Simulation summary

Compound, Symmetry, observed, Method, Remark, Result
Ca2Fe7O11, C2/m, -, r²SCAN, -, largest atomic magnetic moment 3.63 μB; saturation magnetic polarisation Js 0.00 T; energy of the lowest non-ferromagnetic order relative to the ferromagnetic state -115 meV per magnetic atom
Hf8Zr7TaO32, P1, -, r²SCAN, the magnetic order is undecided, largest atomic magnetic moment 0.35 μB; saturation magnetic polarisation Js 0.02 T; energy of the lowest non-ferromagnetic order relative to the ferromagnetic state 0.0 meV per magnetic atom
FeSiO3, C2/c, -, HSE06, -, largest atomic magnetic moment 3.51 μB; saturation magnetic polarisation Js 0.00 T; energy of the lowest non-ferromagnetic order relative to the ferromagnetic state -1 meV per magnetic atom
Sr24TcSi7O8, #6, -, r2SCAN+rVV10, -, largest atomic magnetic moment 1.87 μB; saturation magnetic polarisation Js 0.01 T; energy of the lowest non-ferromagnetic order relative to the ferromagnetic state 4.7 meV per magnetic atom
CoGaSe3, #15, -, r2SCAN+rVV10, -, largest atomic magnetic moment 2.22 μB; saturation magnetic polarisation Js 0.00 T; energy of the lowest non-ferromagnetic order relative to the ferromagnetic state -123 meV per magnetic atom
Mg3VO4, #13, -, r2SCAN+U, -, largest atomic magnetic moment 2.20 μB; saturation magnetic polarisation Js 0.00 T; energy of the lowest non-ferromagnetic order relative to the ferromagnetic state -144 meV per magnetic atom
GdPt2Ga2, #129, -, r²SCAN, -, largest atomic magnetic moment 7.10 μB; saturation magnetic polarisation Js 0.00 T; abs(P(EF)) 0.00 %; energy of the lowest non-ferromagnetic order relative to the ferromagnetic state -8 meV per magnetic atom
FeSeF7, P21/c, -, r2SCAN+U+rVV10, -, largest atomic magnetic moment 4.07 μB; saturation magnetic polarisation Js 0.00 T; energy of the lowest non-ferromagnetic order relative to the ferromagnetic state -86 meV per magnetic atom
SrCrSnAs2, C2/m, -, r²SCAN, -, largest atomic magnetic moment 3.11 μB; saturation magnetic polarisation Js 0.00 T; abs(P(EF)) 0.00 %; energy of the lowest non-ferromagnetic order relative to the ferromagnetic state -164 meV per magnetic atom
tolbachite (CuCl2), C2/m, "ordered moment 0.5 μB (monoclinic layered, for Cu, 2 K, neutron powder diffraction)", r²SCAN, -, largest atomic magnetic moment 0.57 μB; saturation magnetic polarisation Js 0.00 T; energy of the lowest non-ferromagnetic order relative to the ferromagnetic state -11 meV per magnetic atom
Gd3YO6, #148, -, r2SCAN+rVV10, -, largest atomic magnetic moment 6.84 μB; saturation magnetic polarisation Js 0.00 T; energy of the lowest non-ferromagnetic order relative to the ferromagnetic state -4 meV per magnetic atom
CsRbCu4F12, I-4m2, -, r2SCAN+rVV10, -, largest atomic magnetic moment 0.98 μB; saturation magnetic polarisation Js 0.00 T